[PBE0] YTe3 (yttrium tritelluride) (Cmcm): lattice parameter a = 4.295 Å, b-axis length = 26.263 Å, unit-cell parameter c = 4.319 Å
[r2SCAN] HfMo2Si6 (C222): lattice parameter a = 4.799 Å, b-axis length = 8.152 Å, unit-cell parameter c = 6.514 Å, ρ_calc = 7.024 g/cm3, mean NN distance = 2.549 Å
[r2SCAN-L] FeB-type titanium monoboride: lattice parameter a = 6.100 Å, b-axis length = 3.044 Å, unit-cell parameter c = 4.555 Å; vs measured: a = 6.12, b = 3.06, c = 4.56 Å (diffraction, on the paper's own axes)
[r2SCAN] Al4Co2Ni (R3m): lattice parameter a = 2.714 Å, unit-cell parameter c = 41.91 Å, ρ_calc = 5.302 g/cm3, mean NN distance = 2.469 Å, shortest interatomic distance d_min = 2.444 Å
[r2SCAN] Pt3Ti5 (P-4m2), copper dopant on a platinum site (12-fold site), substitution level 1/12: lattice parameter a = 4.952 Å, unit-cell parameter c = 5.060 Å, mean dopant–neighbour distance over the 12 closest atoms = 2.779 Å, relative change in volume per atom = -0.447 %
[revPBE+D3] NbCo3 (P63mc): lattice parameter a = 4.643 Å, unit-cell parameter c = 15.199 Å
[r2SCAN] As3In5O2S (Pmm2): lattice parameter a = 3.967 Å, b-axis length = 12.54 Å, unit-cell parameter c = 5.811 Å, ρ_calc = 4.957 g/cm3, mean NN distance = 2.321 Å, mean separation ⟨d⟩ between arsenic and its 4 closest neighbors = 2.609 Å
[PBEsol] CrIr3 (Pm-3m), niobium dopant on an iridium site, 4.17% Nb doping: lattice parameter a = 3.786 Å, mean dopant–neighbour distance over the 12 closest atoms = 2.704 Å, relative change in volume per atom = 0.795 %
[PBE+D3] GeP4Rb4S12 (C2/c): lattice parameter a = 12.140 Å, b-axis length = 7.985 Å, unit-cell parameter c = 23.560 Å, unit cell parameter beta = 100.10 degrees
[r2SCAN] HfInSc2 (P4/mmm): lattice parameter a = 3.292 Å, unit-cell parameter c = 8.409 Å, ρ_calc = 6.983 g/cm3, mean NN distance = 3.121 Å, mean separation ⟨d⟩ between indium and its 12 closest neighbors = 3.168 Å
[r2SCAN] Cu9Ni (Cm): lattice parameter a = 15.47 Å, b-axis length = 2.525 Å, unit-cell parameter c = 6.000 Å, ρ_calc = 9.213 g/cm3, mean NN distance = 2.507 Å, conventional unit cell angle β = 104.1 degrees
[RPBE] lead hexaferrite (PbFe12O19): lattice parameter a = 5.939 Å, unit-cell parameter c = 23.476 Å; vs measured: a = 5.9, c = 23.09 Å (magnetoplumbite, 298 K)
[r2SCAN] AlMg6Sn (Amm2) (remark: doubtful: the k-mesh, or the interpolation on it, may be too coarse): lattice parameter a = 5.080 Å, b-axis length = 6.393 Å, unit-cell parameter c = 10.68 Å
[r2SCAN] AlMg5Pt6 (Immm), iron dopant on a platinum site (13-fold site), substitution level 1/12: lattice parameter a = 4.158 Å, b-axis length = 7.061 Å, unit-cell parameter c = 12.46 Å, mean dopant–neighbour distance over the 13 closest atoms = 2.830 Å, relative change in volume per atom = 0.213 %
[r2SCAN] Heusler Co2ScSn: lattice parameter a = 6.179 Å, ρ_calc = 7.928 g/cm3, mean NN distance = 2.675 Å, distance from scandium to the closest atom in its first coordination shell = 2.675 Å, maximum distance from Sc to its first-shell neighbors = 2.675 Å; vs measured: a = 6.19 Å (298 K)
[r2SCAN] alpha-copper(II) orthovanadate: lattice parameter a = 5.077 Å, b-axis length = 5.426 Å, unit-cell parameter c = 6.493 Å; vs measured: a = 5.18 Å (X-ray diffraction, on the paper's own axes)
[r2SCAN] Au2S4SiZn (Pmn21): lattice parameter a = 7.430 Å, b-axis length = 7.094 Å, unit-cell parameter c = 6.423 Å, ρ_calc = 6.040 g/cm3, mean NN distance = 2.218 Å
[BEEF-vdW] ZnB12O14(OH)10 (P21/c): lattice parameter a = 11.798 Å, b-axis length = 8.690 Å, unit-cell parameter c = 8.824 Å, unit cell parameter beta = 102.47 degrees
[r2SCAN] Pd2Pt9Sb (P4/mmm), silver dopant on a palladium site, substitution level 1/8: lattice parameter a = 4.006 Å, unit-cell parameter c = 11.71 Å, mean dopant–neighbour distance over the 12 closest atoms = 2.810 Å, relative change in volume per atom = 0.270 %
[r2SCAN] BaCrF6 (R-3m), (0001)-layered antiferromagnetic order: lattice parameter a = 7.353 Å, unit-cell parameter c = 7.095 Å, ρ_calc = 4.549 g/cm3, mean NN distance = 1.951 Å; vs measured: BaCrF6 (R-3m): a = 7.328, c = 7.137 Å
[r2SCAN] Al2Ga6P5Sb3 (R3m), (11-20) biaxial strain, ε = -0.8%: lattice parameter a = 4.023 Å, unit-cell parameter c = 78.96 Å, ρ_calc = 4.438 g/cm3, mean NN distance = 2.402 Å, distance from phosphorus to the closest atom in its first coordination shell = 2.337 Å, maximum distance from P to its first-shell neighbors = 2.442 Å
[r2SCAN] Mo3Ta (P-1), niobium dopant on a molybdenum site (site 3 of 4), substitution level 1/24: lattice parameter a = 3.191 Å, b-axis length = 4.502 Å, unit-cell parameter c = 9.433 Å, mean dopant–neighbour distance over the 8 closest atoms = 2.774 Å, relative change in volume per atom = 0.410 %
[r2SCAN+rVV10] PbS2Sn (R3m), bromine dopant on a sulfur site (6-fold site), substitution level 1/14: lattice parameter a = 4.021 Å, unit-cell parameter c = 22.61 Å, mean dopant–neighbour distance over the 6 closest atoms = 3.164 Å, relative change in volume per atom = 0.805 %
[PBEsol] CuGaPd, (100)-oriented film, thickness t ≈ 8 Å: lattice parameter a = 3.072 Å, b-axis length = 8.497 Å, mean NN distance = 2.509 Å, vertical distance between the top and bottom atoms = 6.261 Å